{"compound": "orthorhombic La3Co3Al", "space_group": "Cmcm, orthorhombic", "method": "DFT-r2SCAN", "formation energy [eV/atom]": -0.11}
{"compound": "monoclinic Rb2SiTe4", "space_group": "P21/c, monoclinic", "method": "HSEsol", "formation energy [eV/atom]": -0.67}
{"compound": "MgZn3STe3", "space_group": "Amm2", "method": "PET-MAD-S 1.6 (machine-learned potential)", "formation energy [eV/atom]": -0.73}
{"compound": "B1 rubidium fluoride", "method": "DFT-r2SCAN", "formation energy [eV/atom]": -2.87, "expt.": "formation enthalpy -549 kJ/mol (298 K)"}
{"compound": "orthorhombic platinum silicide", "space_group": "Pmmn, orthorhombic", "method": "MACE-MPA-0 (machine-learned potential)", "remark": "doubtful: it relaxed to a cell whose proportions differ from the given one's by over 8%", "formation energy [eV/atom]": -0.54, "expt.": "PtSi (Pnma): formation enthalpy -120 kJ/mol (298.15 K)"}
{"compound": "monoclinic Ca2WO5", "space_group": "P21/c, monoclinic", "method": "DFT-HSE06", "formation energy [eV/atom]": -2.74}
{"compound": "monoclinic NaTl3In2Cl6", "space_group": "C2/m, monoclinic", "method": "r2SCAN+rVV10", "formation energy [eV/atom]": -1.25}
{"compound": "tetragonal Sr2Ir3PdAs4", "space_group": "P-4m2, tetragonal", "method": "DFT-r2SCAN", "formation energy [eV/atom]": -0.71}
{"compound": "tetragonal Au2InAlTe4", "space_group": "I-4, tetragonal", "method": "OFR2", "remark": "doubtful: it includes the strain energy of another functional's geometry", "formation energy [eV/atom]": -0.26}
{"compound": "tetragonal Ca2LaAlN", "space_group": "P4/mmm, tetragonal", "method": "DFT-r2SCAN", "formation energy [eV/atom]": -0.74}
{"compound": "Co4Ni4Ir", "space_group": "C2/m", "method": "DFT-r2SCAN", "formation energy [eV/atom]": 0.00}
{"compound": "tetragonal Hf2ZrPt4Sb4", "space_group": "I-42m, tetragonal", "method": "DFT-r2SCAN", "formation energy [eV/atom]": -0.98}
{"compound": "rhombohedral Pb5Ru8O26", "space_group": "R-3m, rhombohedral", "method": "DFT-r2SCAN", "formation energy [eV/atom]": -1.15}
{"compound": "SnP2S6", "space_group": "R3", "method": "r2SCAN+rVV10, corrected for spin-orbit coupling", "formation energy [eV/atom]": -0.37}
{"compound": "Li2CeTeO6", "space_group": "R-3", "method": "DFT-r2SCAN", "formation energy [eV/atom]": -2.26}
{"compound": "tetragonal BaMg2InGa", "space_group": "I4mm, tetragonal", "method": "r2SCAN+D3(BJ)-ATM", "formation energy [eV/atom]": -0.40}
{"compound": "ScPS4", "space_group": "P-1", "method": "r2SCAN+rVV10", "formation energy [eV/atom]": -1.09}
{"compound": "orthorhombic LaMg2Al", "space_group": "Cmcm, orthorhombic", "method": "DFT-r2SCAN", "formation energy [eV/atom]": -0.24}
{"compound": "rhombohedral AlGa4NAs4", "space_group": "R3m, rhombohedral", "method": "DFT (LDA)", "remark": "doubtful: it includes the strain energy of another functional's geometry", "formation energy [eV/atom]": -0.31}
{"compound": "cubic LiAg", "space_group": "Fd-3m, cubic", "method": "PBEsol+SOC", "remark": "doubtful: it includes the strain energy of another functional's geometry", "formation energy [eV/atom]": -0.14}
{"compound": "trigonal NaLa2Lu3", "space_group": "P-3m1, trigonal", "method": "DFT-PBEsol", "formation energy [eV/atom]": 0.07}
{"compound": "trigonal AsS2", "space_group": "P-3m1, trigonal", "method": "RPA@r2SCAN", "formation energy [eV/atom]": -0.05}
{"compound": "tetragonal Hf2WTe2", "space_group": "I4/mmm, tetragonal", "method": "optB88-vdW", "formation energy [eV/atom]": -0.43}
{"compound": "monoclinic Pu2OCl3", "space_group": "C2/m, monoclinic", "method": "r2SCAN+U", "formation energy [eV/atom]": -2.72}
{"compound": "triclinic NdTbGaAlO6", "space_group": "P-1, triclinic", "method": "DFT-HSE06", "formation energy [eV/atom]": -3.10}
{"compound": "cubic LaIn3", "space_group": "Pm-3m, cubic", "method": "vdW-DF2", "formation energy [eV/atom]": -0.39, "expt.": "formation enthalpy -209 kJ/mol (AuCu3 type, 298 K, calorimetry)"}
{"compound": "rhombohedral Ba2CoSi", "space_group": "R3m, rhombohedral", "method": "DFT-r2SCAN", "formation energy [eV/atom]": -0.17}
{"compound": "tetragonal Ce2N2Te", "space_group": "I4/mmm, tetragonal", "method": "DFT-r2SCAN", "formation energy [eV/atom]": -1.79}
{"compound": "monoclinic Ba6AuSn2", "space_group": "P21/c, monoclinic", "method": "DFT-r2SCAN", "formation energy [eV/atom]": -0.61}
{"compound": "tetragonal V3O6(AsO4)", "space_group": "P-4m2, tetragonal", "method": "r2SCAN+rVV10", "formation energy [eV/atom]": -2.18}
{"compound": "monoclinic Ca2Fe3Al9", "space_group": "C2/c, monoclinic", "method": "DFT-r2SCAN", "formation energy [eV/atom]": -0.21}
{"compound": "tetragonal Co2AgAl3", "space_group": "P4/mmm, tetragonal", "method": "r2SCAN+rVV10", "formation energy [eV/atom]": -0.35}